Computed values

DFT-r2SCAN gives tetragonal AlCu2Y3 (P4/mmm) a bulk resistivity times mean free path along the axis where the product is largest of 21.5 ×10⁻¹⁶ Ω m².

HISS predicts that hexagonal Cu2MgSr (P63/mmc) (on the lattice of MgLaCu2) has a calculated band-gap energy of 0.00 eV.

r2SCAN+rVV10 gives Ni2RhSe6 (C2/m) an absorption cross section per particle volume (C_abs/V) for a small sphere immersed in water, 400 to 700 nm of 17 μm²/μm³ and an absorption cross section per particle volume (C_abs/V) for a small sphere immersed in water, 700 to 1350 nm of 4.3 μm²/μm³.

r2SCAN+rVV10 predicts that tetragonal CsGe3Ni5 (P4/mmm) has a calculated band-gap energy of 0.00 eV.

DFT-r2SCAN predicts that rhombohedral Mn2Sc2Zn15 (R-3m) has a magnetic moment per atom of 0.00 μB per atom.

DFT-r2SCAN predicts that trigonal AgGa2NaO4 (P-3m1) has a V/N of 11.1 A^3/atom.

DFT-r2SCAN predicts that Mo2Cu3Ga8 (I-43d) has an avg. Bader charge (Mo) of 0.12 e, an avg. Bader charge (Cu) of -0.28 e and an avg. Bader charge (Ga) of 0.07 e.

r2SCAN+U gives triclinic FeIrO5Sr (P-1) a principal component of the electric field gradient at the strontium site of 9.22 ×10²¹ V/m², an asymmetry parameter of the electric field gradient at Sr of 0.45, a Sr NQCC (absolute value) of 68.0 MHz, a highest pure quadrupole resonance frequency of strontium of 11.1 MHz, a principal component of the electric field gradient at the iron site of 4.42 ×10²¹ V/m² and an asymmetry parameter of the electric field gradient at Fe of 0.84.

DFT-r2SCAN predicts that orthorhombic AsCdPSi(102) surface (I212121) has a surface energy γ of 0.72 J m⁻².

DFT-r2SCAN gives Na3Mg2TaO6 (C2/m) a calculated band-gap energy of 4.99 eV.

r2SCAN+rVV10 gives rhombohedral S2SmTl (R-3m) (at 300 K) a κ_L along a of 2.3 W m⁻¹ K⁻¹, a lattice thermal conductivity along the b axis of 2.3 W m⁻¹ K⁻¹ and a c-axis phonon thermal conductivity k_ph of 1.4 W m⁻¹ K⁻¹.

r2SCAN+rVV10 with HSE06 band edges predicts that a cubic TiN (100)/rhombohedral Cs2O (0001) stack (remark: this method failed a lab check: a barrier's change between two metals on one substrate) has an electron Schottky barrier of 1.66 eV and a hole Schottky barrier of 0.609 eV.

r2SCAN+rVV10 gives monoclinic CaHfO4Rb2(10-1) surface (P2/c) a surface semilocal IP of 3.95 eV and a surface χ (semilocal DFT) of -0.22 eV.

DFT-HSE06 predicts that FeAsO4 (Imma) has a max abs(m) in Fe atomic spheres of 4.08 μB. In the lab, FeAsO4 (P21/c) shows an ordered moment of 4.01 μB (for Fe, 4.2 K, time-of-flight neutron powder diffraction).

vdW-DF2 predicts that rhombohedral Au2GaSr (R-3m) (remark: doubtful: it relaxed to a cell whose proportions differ from the given one's by over 8%) has a lowest optical phonon frequency at Γ (imaginary shown as negative) of 60.32 cm^-1.

DFT-r2SCAN gives the (21-30) surface of LaMgCu (P-62m) a surface energy γ of 0.98 J m⁻².

DFT-r2SCAN gives triclinic F8HgKPd2 (P-1) a Fermi-level DOS including spin-orbit effects of 0.20 per eV per atom.

DFT-r2SCAN predicts that tetragonal AsCaIr2Si (P4/nmm) has an ε_2 at 3 eV excluding the intraband (Drude) term of 10 and an ε_2 at 5 eV excluding the intraband (Drude) term of 6.8.

DFT-r2SCAN gives monoclinic Cu2NiPt2 (C2/m) a K_0 of 207 GPa.

DFT-r2SCAN predicts that tetragonal Hf2MoSb (P4/mmm) has a V/N of 19.8 A^3/atom.

DFT-HSE06 gives monoclinic AlGaInP3 (Cc) a calculated band-gap energy of 2.30 eV.

DFT-r2SCAN predicts that La4RhAg (F-43m) has a Drude plasma frequency of 1.22 eV, a Fermi velocity v_F (rms) of 1.22 ×10⁵ m/s and a ρλ of 44.8 ×10⁻¹⁶ Ω m².

DFT-r2SCAN gives monoclinic Fe4Pd3Pt2 (C2/m) a per-atom electron population of the occupied Fe(3d) states of 6.5, a mean energy of the filled iron 3d states measured from the Fermi level of -3.36 eV, a per-atom electron population of the occupied Pd(4d) states of 9.3, a mean energy of the filled palladium 4d states measured from the Fermi level of -3.38 eV, a per-atom electron population of the occupied Pt(5d) states of 9.1 and a mean energy of the filled platinum 5d states measured from the Fermi level of -3.65 eV.

DFT-r2SCAN gives monoclinic La5O12Ti2 (C2/m) a calculated density of 5.66 g/cm3, a formation energy ΔE_cp relative to the most competing phases of 72 meV per atom, a cohesive energy per atom of 6.84 eV/atom and a DOS at E_F of 0.42 per eV per atom.